| Crystal | Space group | System | measured | Theory | Remark | Result |
|---|---|---|---|---|---|---|
| ruthenarsenite (RuAs) | - | - | - | DFT (PBE) | - | bulk modulus K 177 GPa |
| purple plague (AuAl2) | - | - | volume = 18.00 Å³/atom (diffraction) | PW91 | - | atomic volume 19 A^3/atom |
| tetragonal ZrTi4H5 | P42/m | element: H | - | a learned potential, harmonic, on a structure that the potential relaxed and DFT didn't | - | wavenumber of the lowest-lying q = 0 optical phonon computed with an ML potential (negative for an unstable mode) 139 1/cm; MLIP highest zone-center phonon frequency without the non-analytical correction 1437 1/cm; lowest phonon frequency at cell-doubling wavevectors from a machine-learning potential (negative if imaginary) 81 1/cm; largest imaginary phonon frequency from a machine-learning potential (given as negative, 0 if none) 0 1/cm; MLIP maximum phonon frequency 1439 1/cm; MLIP-predicted mean phonon wavenumber 761 1/cm |
| tetragonal ZrTiTc | I4mm | - | - | r2SCAN meta-GGA | the magnetic order is undecided | highest magnetic moment on any atom 0.40 μ_B; saturation magnetic polarisation J_s 0.00 T; magnitude of the spin polarisation P at the Fermi energy 0.0 %; energy advantage of parallel spin alignment over the best alternative arrangement -1.8 meV per magnetic atom |
| rhombohedral Y2ScGaN4 | R3m | - | - | PET-MAD-S 1.6 (machine-learned potential) | - | ΔE_f -1.5 eV atom⁻¹ |
| beta-SiC | - | +0.5% equibiaxial strain in (001) | unstrained SiC (cubic, F-43m): smallest direct gap = 6.0 eV (300 K) | HSEsol | - | calculated direct band gap 5.677 eV |
| tetragonal BaLu2NiO5 | P4/mbm | - | - | r2SCAN meta-GGA | - | net spin moment 0.0 μ_B/atom |
| rhombohedral RbGeBr3 | R3m | - | - | r2SCAN meta-GGA | - | high-frequency dielectric constant ε_∞ (r2SCAN) 5.54 |
| tetragonal Rb2ScF5 | P4/mmm | - | - | r2SCAN meta-GGA | - | ρ 3.18 g/cc; cohesion energy 4.89 eV atom⁻¹ |
| defect chalcopyrite HgGa2S4 | I-4 | - | - | DFT (PBEsol) | without LO-TO splitting | top zone-centre optical mode 359 1/cm |
| Na5NiO2(CO3) | Pmm2 | - | - | r2SCAN meta-GGA | - | ρ 2.50 g/cc; E_compound − E_competing phases 44 meV per atom; cohesion energy 4.18 eV atom⁻¹ |
| tetragonal SnF2 | - | (001) slab, 12.4 Å thick layer | - | HSE06 hybrid DFT | - | calculated direct band gap 5.107 eV |